formula; space group; functional; result; experimental value
tetragonal V3B2; P4/mbm, No. 127; r²SCAN; "electrical resistivity along the a axis at 300 K 12 uOhm cm; resistivity ρc at T = 300 K 7.0 uOhm cm"; resistivity = 19 μΩ cm
orthorhombic Co3Ga2Ge; Cmmm, No. 65; GGA-PBEsol; "electrical resistivity along the a axis at 300 K 11 uOhm cm; 300 K resistivity in the b direction 12 uOhm cm; resistivity ρc at T = 300 K 11 uOhm cm"; -
AlB2-type ScB2; -; r²SCAN; "electrical resistivity along the a axis at 300 K 8.4 uOhm cm; resistivity ρc at T = 300 K 9.3 uOhm cm"; resistivity = 55 μΩ cm, resistivity = 15 μΩ cm (295 K)